crystal & symmetry & system & theory & remark & result & experiment \\
\hline
Sc5Pd2Au & I4/mcm & - & DFT (r2SCAN) & - & (ρλ)_max (worst transport axis) 31.1 ×10⁻¹⁶ Ω m²; current spin polarisation P -3 % & - \\
ordered BaHf$_{0.5}$Zr$_{0.5}$S$_{3}$ & Fm$\bar{3}$m, No. 225 & conduction electrons & HSE06 with spin–orbit coupling & - & (S²σ/τ)_max at T = 300 K subject to abs(S) ≥ 100 μV/K 13 ×10¹⁰ W/(m K² s) & - \\
Be1 Cd3 Te4 & P$\bar{4}$3m, No. 215 & - & G0W0@HSE06 & - & minimum direct G0W0 band gap (HSE06 starting point) 2.53 eV; G0W0 offset of the lowest direct gap above the band gap (HSE06 starting point) 0.00 eV & - \\
ZnAl2O4 spinel & Fd-3m & -0.5% uniaxial strain along [110] & DFT-PBEsol & - & V/N 9.5 Å³/atom & unstrained ZnAl2O4 (Fd-3m): volume = 9.44 Å³/atom (diffraction) \\
Ba1 Sb2 Zn2 & P$\bar{3}$m1, No. 164 & - & DFT-PBEsol & - & E$_{f}$ -0.49 eV/atom & - \\
Ag1 Al2 Sc3 & P4/mmm, No. 123 & in the Sc$_{3}$CuAl$_{2}$ lattice & SevenNet-l3i5 (machine-learned potential) & - & softest optical mode frequency at q = 0 (negative if unstable) 89.80 cm⁻¹ & - \\
Al3 C3 Mo4 Ti2 & C2/c, No. 15 & - & DFT (r2SCAN) & - & Ti 3d PDOS at E$_{F}$ (states/eV/Ti atom) 0.54; Mo 4d PDOS at E$_{F}$ (states/eV/Mo atom) 0.82; Al 3p PDOS at E$_{F}$ (states/eV/Al atom) 0.11; C 2p PDOS at E$_{F}$ (states/eV/C atom) 0.075 & - \\
As1 Ba2 N1 Zn1 & P2$_{1}$/m, No. 11 & (001) slab, outermost layer Ba, subsurface As, from the bulk band edges & r2SCAN+rVV10 & - & E$_{vac}$ − E$_{VBM}$ 2.46 eV & - \\
Li3 Mn1 Pu2 Se6 & C2/m, No. 12 & - & DFT (r2SCAN) & - & net magnetization 1.17 μB/atom & - \\
Ba2 K1 O12 Os3 & R$\bar{3}$m, No. 166 & - & DFT (r2SCAN) & - & total spin mag. moment incl. SO coupling 1.00 μB per formula unit & - \\
amorphous InGaZnO4 & - & interstitial Ni, mean over sites & hybrid DFT (HSE06) & this method missed its lab check; a learned potential made the glass; only 3 of 6 sites gave a value & vertical (Franck–Condon) 0 → +1 transition level above the VBM 1.85 eV; vertical trap depth below the conduction band edge for q = 0 → +1 0.90 eV & - \\
perovskite TmCrO$_{3}$ & - & 300 K & r2SCAN+U & - & median phonon MFP for thermal transport 88 nm; median heat-carrier speed 3.1 km/s; median relaxation time of heat-carrying phonons 25 ps & - \\
SrLaPt10 & Pmmm & - & DFT (r2SCAN) & - & d$_{NN}$(Pt–Pt) 2.69 Å; La–Pt nearest-neighbor distance 3.12 Å; Sr–Pt nearest-neighbor distance 3.15 Å & - \\
S3 Se1 Te2 Zn6 & P3m1, No. 156 & - & PET-OMAD-S (machine-learned potential) & - & softest optical mode frequency at q = 0 (negative if unstable) 30.16 cm⁻¹; direction-averaged lattice contribution to the thermal conductivity at 300 K 6.890 W/(m·K); κ$_{ph}$(300 K) perpendicular to the c axis 7.420 W/(m·K); c-axis lattice thermal conductivity at 300 K 5.829 W/(m·K); mean phonon thermal conductivity κ$_{ph}$ at 300 K, excluding phonon-isotope scattering 7.122 W/(m·K) & - \\
Au1 Cu1 In2 Se4 & I$\bar{4}$2m, No. 121 & - & r2SCAN+rVV10 & - & size of the In NMR quadrupolar coupling C$_{Q}$ 22.4 MHz; highest NQR transition frequency for In 3.74 MHz; V$_{zz}$(Se) -13.0 ×10²¹ V/m²; asymmetry parameter of the electric field gradient at Se 0.64 & - \\
Ba3InBi3 & Cmce & - & hybrid DFT (HSE06) & - & computed band-gap energy 0.47 eV & - \\